Computed values

| formula | space group | system | functional | remark | result | experimental value |
|---|---|---|---|---|---|---|
| Tl3SbS3 | R3m | - | r²SCAN+rVV10 | - | highest hole effective mass in any crystal direction 0.75 m₀; VB1–VB2 splitting at the VBM 0.47 eV; minimum CB to CB+1 separation ΔE$_{min}$ around the CBM 1.31 eV; smallest energy separation to the next band among states near the valence band maximum 0.14 eV; average effective mass of the heavier carrier 0.71 m₀ | hole mass 0.196 m_e (light holes, 10 K, from exciton line shapes in wavelength-modulated reflection) |
| double perovskite Ca$_2$CoTeO$_6$ | - | - | r²SCAN+U | - | calculated bandgap 2.82 eV | - |
| AgIr$_3$ | Pm-3m | - | DFT (LDA) | - | electronic DOS in a window of about ±0.4 eV centered on the Fermi energy 1.400 states/eV per atom; enthalpy of mixing ΔH$_{mix}$ with respect to pure Fm-3m iridium and Fm-3m silver 494.5 meV per atom | - |
| Zn$_2$AuGe | F-43m | - | DFT-PBEsol | - | electronic DOS in a window of about ±0.2 eV centered on the Fermi energy 0.462 states/eV per atom; mean magnitude of the group velocity on the Fermi surface 9.659 10⁵ m/s | - |
| Ba$_3$TaCuAs$_4$ | P2$_1$2$_1$2$_1$ | - | DFT-HSE06 | - | magnetic moment 0.00 μ_B/atom | - |
| B19 MoPt | - | - | PET-OMAD-S (machine-learned potential) | without LO-TO splitting | highest phonon wavenumber at q = 0 (without LO–TO splitting) 221 cm⁻¹ | - |
| ThTe$_2$BrCl | P-1 | - | an independent-particle absorption spectrum (r²SCAN+D4, shifted to HSE06's gap) | by direct transitions alone, 1.07 eV above the indirect gap | photon energy at which the absorption coefficient reaches 1 μm⁻¹ 1.84 eV | - |
| hafnium diphosphide | Pnma | - | r²SCAN+rVV10, Reuss's bound at 300 K | - | bulk modulus in the Reuss approximation at T = 300 K from the r2SCAN meta-GGA 135.3 GPa | - |
| AlVC2 | R-3m | - | PET-OMat-S (machine-learned potential) | - | c$_{44}$ 144.6 GPa; polycrystalline Poisson's ratio ν (Hill average) 0.221; longitudinal sound speed in the polycrystalline material 9.833 km s⁻¹; transverse wave speed c$_T$ in a polycrystalline solid 5.882 km s⁻¹; θ$_D$ from the mean sound velocity 922.4 K | - |
| thallium bismuth diselenide | R-3m | - | r²SCAN+rVV10 | - | mass density 7.93 g/cm3; E$_{hull}$ (compound itself excluded from the hull) 64 meV per atom; crystal binding energy relative to isolated atoms 3.02 eV per atom | - |
| α-titanium | - | +1.6% biaxial strain in the (0001) plane | AM05 | - | calculated bandgap 0.00 eV | unstrained Ti (P63/mmc): band gap 0 eV (a metal, no gap) |
| CdSb$_2$O$_6$ | P-31m | - | DFT-HSE06 | - | E$_f$ -1.39 eV per atom | - |
| YAuBi | F-43m | - | r²SCAN+rVV10 | - | mass density 10.15 g/cm3; crystal binding energy relative to isolated atoms 4.25 eV per atom; total DOS at the Fermi energy 0.631 per eV per atom | - |
| OsSe2 | Pa-3 | - | DFT-PBEsol | - | G$_{VRH}$ 115.3 GPa; Hill-averaged Young's modulus 285.5 GPa; c$_{11}$ 385.6 GPa; c$_{12}$ 79.93 GPa; c$_{44}$ 95.31 GPa; polycrystalline Poisson's ratio ν (Hill average) 0.238 | - |
| PdNiSi$_2$ | P2$_1$/m | -0.5% biaxial strain in the (001) plane | DFT-PBEsol | - | calculated bandgap 0.00 eV | - |
| Cr$_3$Re$_2$C$_3$ | P-6m2 | - | DFT-r2SCAN | - | mass density 11.61 g/cm3; E$_{hull}$ (compound itself excluded from the hull) 177 meV per atom; crystal binding energy relative to isolated atoms 5.91 eV per atom; total DOS at the Fermi energy 0.53 per eV per atom | - |
| TiReTc$_2$ | Fm-3m | - | anisotropic Eliashberg theory in PBEsol | - | anisotropic Eliashberg T$_c$ 8.9 K | - |
| aluminium arsenide | - | +1.5% biaxial strain in the (110) plane | DFT-PBE | without LO-TO splitting | highest phonon wavenumber at q = 0 (without LO–TO splitting) 340 cm⁻¹ | unstrained AlAs (zinc blende, F-43m): highest zone-centre phonon 363 cm⁻¹ (Raman) |
| Cu$_2$HfTe$_3$ | C2/m | - | DFT-r2SCAN | - | E$_f$ -0.47 eV per atom | - |
| FeInO$_3$ | R3m | - | DFT-r2SCAN | - | E$_f$ -1.75 eV per atom | - |
| TlNdS2 | Fd-3m | - | DFT-PBEsol | - | PBEsol energy gap between non-f states at the valency found in the Hubbard-I limit 1.1 eV | - |
| Cs$_2$KFeF$_6$ | Fm-3m | - | PBE+U | - | position of the strongest infrared absorption line 407 cm⁻¹; band strength A of the most intense infrared absorption 1275 km/mol per formula unit; volume-normalised total infrared band strength 10.71 km/mol per Å³; highest zone-centre vibrational wavenumber excluding the longitudinal-optical (LO) shift 476 cm⁻¹ | - |
| indium monoiodide | Cmcm | - | an optimally tuned hybrid with spin-orbit coupling | - | calculated bandgap 1.57 eV | - |
| AlB$_2$N$_2$P | P3m1 | - | DFT-r2SCAN | - | volume 9.6 Å^3/atom | - |